DFT results

| compound | symmetry | lab value | method | result |
|---|---|---|---|---|
| CoPt | P4/nmm | CoPt (P4/mmm): formation enthalpy = -25 kJ/mol, or -0.13 eV/atom (thermochemical compilation); CoPt (P4/mmm): density = 15.5 g/cm³ (permanent magnet grade) | r²SCAN | E_above_hull 68 meV atom⁻¹; cohesive energy E_c 5.27 eV atom⁻¹; D(E_F) 0.84 per eV per atom; γ_band 3.94 mJ/(mol K²); ρ_calc 15.98 g/cc; ΔH_f (incl. SOC) -0.059 eV atom⁻¹ |
| Ca₂Pd₃Ga₄Sn | P4̄m2 | - | r²SCAN | E_above_hull 48 meV atom⁻¹; cohesive energy E_c 3.77 eV atom⁻¹; D(E_F) 0.43 per eV per atom; γ_band 10.0 mJ/(mol K²); ρ_calc 6.71 g/cc; ΔH_f (incl. SOC) -0.661 eV atom⁻¹ |
| Mg₃Ag₂ | I4/mmm | - | r²SCAN | E_above_hull 6 meV atom⁻¹; cohesive energy E_c 2.35 eV atom⁻¹; D(E_F) 0.26 per eV per atom; γ_band 3.10 mJ/(mol K²); ρ_calc 5.09 g/cc |
| CaNi3ZnC | P6/mmm | - | r²SCAN | E_above_hull 0.0 meV atom⁻¹; cohesive energy E_c 4.45 eV atom⁻¹; D(E_F) 0.27 per eV per atom; γ_band 3.84 mJ/(mol K²); ρ_calc 6.46 g/cc |
| Ca₂Au₁₇ | R3̄m | - | r²SCAN | E_above_hull 22 meV atom⁻¹; cohesive energy E_c 3.55 eV atom⁻¹; D(E_F) 0.23 per eV per atom; γ_band 10.5 mJ/(mol K²); ρ_calc 15.29 g/cc; ΔH_f (incl. SOC) -0.266 eV atom⁻¹ |
| InUI₆ | C2/m | - | r2SCAN+rVV10 | E_above_hull 89 meV atom⁻¹; cohesive energy E_c 3.02 eV atom⁻¹; D(E_F) 0.29 per eV per atom; γ_band 5.44 mJ/(mol K²); ρ_calc 5.54 g/cc; ΔH_f (incl. SOC) -0.826 eV atom⁻¹ |
| C15b GdMgNi₄ | - | - | r²SCAN | E_above_hull 0.0 meV atom⁻¹; cohesive energy E_c 4.37 eV atom⁻¹; D(E_F) 0.51 per eV per atom; γ_band 7.26 mJ/(mol K²); ρ_calc 8.19 g/cc |
| HfTeSe | P3m1 | - | r2SCAN+rVV10 | E_above_hull 8 meV atom⁻¹; cohesive energy E_c 5.22 eV atom⁻¹; D(E_F) 0.03 per eV per atom; γ_band 0.24 mJ/(mol K²); ρ_calc 7.60 g/cc; ΔH_f (incl. SOC) -1.251 eV atom⁻¹ |
| NiPt2Se6 | C2/m | - | r2SCAN+rVV10 | E_above_hull 30 meV atom⁻¹; cohesive energy E_c 4.09 eV atom⁻¹; D(E_F) 0.11 per eV per atom; γ_band 2.34 mJ/(mol K²); ρ_calc 7.86 g/cc; ΔH_f (incl. SOC) -0.376 eV atom⁻¹ |
| Cr₂Rh₆Pt | C2/m | - | r²SCAN | E_above_hull 46 meV atom⁻¹; cohesive energy E_c 5.16 eV atom⁻¹; D(E_F) 1.05 per eV per atom; γ_band 22.23 mJ/(mol K²); ρ_calc 12.27 g/cc; ΔH_f (incl. SOC) -0.129 eV atom⁻¹ |
| MgAgZn₂ | P4mm | - | r²SCAN | E_above_hull 71 meV atom⁻¹; cohesive energy E_c 1.95 eV atom⁻¹; D(E_F) 0.22 per eV per atom; γ_band 2.08 mJ/(mol K²); ρ_calc 6.75 g/cc |
| BaLa₃In₄ | Pmma | - | r²SCAN | E_above_hull 59 meV atom⁻¹; cohesive energy E_c 3.51 eV atom⁻¹; D(E_F) 0.55 per eV per atom; γ_band 10.24 mJ/(mol K²); ρ_calc 6.51 g/cc |